DFT results

crystal & space group & case & measured & functional & result \\
\hline
Ti4WGa3 & I4/mmm & - & - & r²SCAN & energy above hull 44 meV/atom; cohesive energy 4.81 eV/atom; states at Fermi level 0.59 per eV per atom; unenhanced Sommerfeld coefficient 11.12 mJ/(mol K²); density 7.79 g/cm³; formation energy with spin-orbit coupling -0.403 eV/atom \\
Al5Ag7Sr & Imm2 & - & - & r²SCAN & energy above hull 5 meV/atom; cohesive energy 3.23 eV/atom; states at Fermi level 0.28 per eV per atom; unenhanced Sommerfeld coefficient 8.6 mJ/(mol K²); density 6.91 g/cm³ \\
Ti2CoIr & P4/mmm & - & - & r²SCAN & energy above hull 27 meV/atom; cohesive energy 6.01 eV/atom; states at Fermi level 0.47 per eV per atom; unenhanced Sommerfeld coefficient 4.40 mJ/(mol K²); density 10.19 g/cm³; formation energy with spin-orbit coupling -0.704 eV/atom \\
Hf2NiRuSb2 & I-42d & - & - & r²SCAN & vibrational entropy (50 K) 17.4 J/(mol K); vibrational entropy (100 K) 65.4 J/(mol K); vibrational entropy (200 K) 147.6 J/(mol K); vibrational entropy (298 K) 202.8 J/(mol K); vibrational entropy (600 K) 304.2 J/(mol K); vibrational entropy (1000 K) 379.8 J/(mol K) \\
V6AlSn & Pm-3 & - & - & PBEsol+DMFT & electronic heat capacity coefficient γ 58.784 mJ/(mol K²) \\
HfMgSc2N & P4/mmm & - & - & r²SCAN & energy above hull 55 meV/atom; cohesive energy 5.02 eV/atom; states at Fermi level 0.40 per eV per atom; unenhanced Sommerfeld coefficient 4.70 mJ/(mol K²); density 5.66 g/cm³; formation energy with spin-orbit coupling -0.840 eV/atom \\
GaIn7Mg4 & P-1 & - & - & r²SCAN & energy above hull 48 meV/atom; cohesive energy 2.27 eV/atom; states at Fermi level 0.37 per eV per atom; unenhanced Sommerfeld coefficient 10.6 mJ/(mol K²); density 5.79 g/cm³ \\
Cu2Sr & I41/amd & - & - & r²SCAN & energy above hull 36 meV/atom; cohesive energy 3.23 eV/atom; states at Fermi level 0.41 per eV per atom; unenhanced Sommerfeld coefficient 2.94 mJ/(mol K²); density 5.40 g/cm³ \\
bulk FeGa & - & - & - & r²SCAN & volume change on forming from the elements -14.2 %; heat of formation -19.98 kJ/mol; energy above competing phases 2.2 kJ/mol; Young's modulus 140 GPa; bulk modulus 130 GPa; shear modulus 53 GPa \\
Mn4CaSe8 & R-3m & - & - & r²SCAN & energy above hull 57 meV/atom; cohesive energy 3.62 eV/atom; states at Fermi level 0.51 per eV per atom; unenhanced Sommerfeld coefficient 15.6 mJ/(mol K²); density 4.57 g/cm³ \\
MoNaCs2Br6 & Fm-3m & - & - & r2SCAN+U+rVV10 & vibrational entropy (50 K) 117 J/(mol K); vibrational entropy (100 K) 239 J/(mol K); vibrational entropy (200 K) 393 J/(mol K); vibrational entropy (298 K) 489 J/(mol K); vibrational entropy (600 K) 661 J/(mol K); vibrational entropy (1000 K) 787 J/(mol K) \\
SnHg17Mg18S36 & C2 & - & - & r2SCAN, harmonic, at constant volume & harmonic heat capacity at 298 K by r2SCAN 1634 J/(mol K) \\
alpha-lead dioxide (PbO2) & - & - & density 9.867 g/cm³ (scrutinyite, X-ray density), formation enthalpy -63.2 kcal/mol (α, 298 K); PbO2 (tetragonal, P42/mnm): cohesive energy 3.3235 eV per atom (0 K) & r²SCAN & energy above hull 0.0 meV/atom; cohesive energy 3.80 eV/atom; states at Fermi level 0.02 per eV per atom; unenhanced Sommerfeld coefficient 0.18 mJ/(mol K²); density 9.66 g/cm³; formation energy with spin-orbit coupling -0.876 eV/atom \\
Cr4Mo5V & P4/mmm & - & - & r²SCAN & energy above hull 161 meV/atom; cohesive energy 4.56 eV/atom; states at Fermi level 0.48 per eV per atom; unenhanced Sommerfeld coefficient 11.3 mJ/(mol K²); density 8.91 g/cm³ \\
NbV4Ir5 & P4/mmm & - & - & r²SCAN & energy above hull 50 meV/atom; cohesive energy 6.64 eV/atom; states at Fermi level 0.76 per eV per atom; unenhanced Sommerfeld coefficient 18.0 mJ/(mol K²); density 14.76 g/cm³; formation energy with spin-orbit coupling -0.569 eV/atom \\
ZnPd2Mn & Pmmm & - & - & r²SCAN & energy above hull 8 meV/atom; cohesive energy 3.79 eV/atom; states at Fermi level 0.22 per eV per atom; unenhanced Sommerfeld coefficient 2.04 mJ/(mol K²); density 9.63 g/cm³ \\
Np2K2S5 & Cmce & - & - & r²SCAN & energy above hull 62 meV/atom; cohesive energy 4.56 eV/atom; states at Fermi level 0.03 per eV per atom; unenhanced Sommerfeld coefficient 0.72 mJ/(mol K²); density 5.27 g/cm³; formation energy with spin-orbit coupling -1.758 eV/atom \\
MnCrV & I4mm & - & - & r²SCAN & energy above hull 33 meV/atom; cohesive energy 3.91 eV/atom; states at Fermi level 0.25 per eV per atom; unenhanced Sommerfeld coefficient 1.74 mJ/(mol K²); density 6.55 g/cm³ \\
Ca2Pd6B & P4/mmm & - & - & r²SCAN & energy above hull 64 meV/atom; cohesive energy 4.52 eV/atom; states at Fermi level 0.20 per eV per atom; unenhanced Sommerfeld coefficient 4.32 mJ/(mol K²); density 8.36 g/cm³ \\
Fe6MgSc12 & Im-3 & - & - & r²SCAN & energy above hull 127 meV/atom; cohesive energy 4.06 eV/atom; states at Fermi level 0.99 per eV per atom; unenhanced Sommerfeld coefficient 44.3 mJ/(mol K²); density 3.90 g/cm³ \\
delafossite CoPdO2 & - & (0001) plane strained biaxially by +2.4% & unstrained CoPdO2 (R-3m): Sommerfeld coefficient 1.28 mJ/(mol K²) & PBEsol+DMFT & electronic heat capacity coefficient γ 1.540 mJ/(mol K²) \\
V2CS & P63/mmc & - & - & PBEsol+DMFT & electronic heat capacity coefficient γ 8.944 mJ/(mol K²) \\
ZrS (zirconium monosulfide) & P63/mmc & - & - & r²SCAN & energy above hull 104 meV/atom; cohesive energy 6.08 eV/atom; states at Fermi level 0.42 per eV per atom; unenhanced Sommerfeld coefficient 1.98 mJ/(mol K²); density 5.78 g/cm³ \\
Pd2MnO6 & P-31m & - & - & r2SCAN+rVV10 & isochoric heat capacity (50 K) 15.3 J/(mol K); isochoric heat capacity (100 K) 43.2 J/(mol K); isochoric heat capacity (200 K) 110.7 J/(mol K); isochoric heat capacity (298 K) 156.6 J/(mol K); isochoric heat capacity (600 K) 203.4 J/(mol K); isochoric heat capacity (1000 K) 216.9 J/(mol K) \\